First-principles data

At the HSE06 level, Cs4Fe3AuAl3H18 (P-1) shows a calculated smallest direct gap of 3.22 eV and a calculated energy gap including spin-orbit interaction of 3.12 eV.

At the HSE06 level, BiCoPaO5 (C2/c) shows a calculated smallest direct gap of 2.71 eV and a calculated energy gap including spin-orbit interaction of 2.47 eV.

According to r2SCAN+rVV10, CsTmS₂ (R-3m) (remark: 4f levels left out) has a calculated smallest direct gap of 3.06 eV.

According to HSE06, HgPaI6 (C2/m) has a calculated smallest direct gap of 1.63 eV.

At the HSE06 level, RaTe₃ (P4bm) shows a calculated smallest direct gap of 1.35 eV and a calculated energy gap including spin-orbit interaction of 1.27 eV.

According to GW (G0W0 from r2SCAN), insoluble anhydrite (CaSO₄) has a calculated smallest direct gap of 10.24 eV, a QP weight at the VBM of 0.81 and a Z_CBM of 0.87.

According to HSE06, La2Nd2O4Se3 (Amm2) (remark: 4f levels left out) has a calculated smallest direct gap of 2.24 eV.

At the HSE06 level, C10H17Cl5ORuS2 (P-1) shows a calculated smallest direct gap of 4.16 eV and a calculated energy gap including spin-orbit interaction of 4.11 eV.

According to r2SCAN+rVV10, C₈H₆Br₂CuN₂ (C2/m) has a calculated smallest direct gap of 1.24 eV.

According to r2SCAN+rVV10, C₄H₁₆I₄N₂O₂Sn (P2₁/c) has a calculated smallest direct gap of 1.26 eV and a calculated energy gap including spin-orbit interaction of 1.02 eV.

According to HSE06, tetragonal MnV₂O₄ (I4₁/amd) has a calculated smallest direct gap of 2.86 eV.

According to HSE06, zircon-type ZrSiO₄ has a calculated smallest direct gap of 6.73 eV.

According to HSE06, RbTl₂ClF₂ (P2₁/m) has a calculated smallest direct gap of 4.17 eV, a calculated energy gap including spin-orbit interaction of 3.64 eV and a calculated spin-orbit-corrected direct band-gap energy of 3.93 eV.

At the HSE06 level, double perovskite Sr₂YSbO₆ shows a calculated smallest direct gap of 5.85 eV, a calculated energy gap including spin-orbit interaction of 5.78 eV and a calculated spin-orbit-corrected direct band-gap energy of 5.85 eV.

At the HSE06 level, Cs₂HgOsF₆ (C2/m) shows a calculated smallest direct gap of 2.30 eV.

At the HSE06 level, LaScS₃ (Pnma) shows a calculated smallest direct gap of 0.98 eV and a calculated energy gap including spin-orbit interaction of 0.97 eV.

According to HSE06, CaSn(SO₄)₂ (P-3m1) has a calculated smallest direct gap of 4.86 eV, a calculated energy gap including spin-orbit interaction of 4.78 eV and a calculated spin-orbit-corrected direct band-gap energy of 4.82 eV.

According to HSE06, MnPtAsO6 (C2/c) has a calculated smallest direct gap of 1.33 eV.

At the r2SCAN+rVV10 level, K₂Sr₃Br₈ (C2/m) shows a calculated smallest direct gap of 5.14 eV.

At the HSE06 level, CrTiO₄ (P2₁/c) shows a calculated smallest direct gap of 1.09 eV.

At the HSE06 level, β-Ag₂MoO₄ shows a calculated smallest direct gap of 3.59 eV and a calculated energy gap including spin-orbit interaction of 3.51 eV. When it is measured, the optical gap is 3.38 eV (the highest of five samples, the lowest being 3.30 eV, at an unstated temperature, by diffuse reflectance, on a powder).

According to HSE06, Al₂SnTe (I-42d) has a calculated smallest direct gap of 1.71 eV.

At the HSE06 level, Sr₂(C₂HO₄)₂(C₂O₄)·2H₂O (P2₁/c) shows a calculated smallest direct gap of 4.71 eV and a calculated energy gap including spin-orbit interaction of 4.56 eV.

At the HSE06 level, C₆H₁₅F₄NS (P-1) shows a calculated smallest direct gap of 5.29 eV and a calculated energy gap including spin-orbit interaction of 5.25 eV.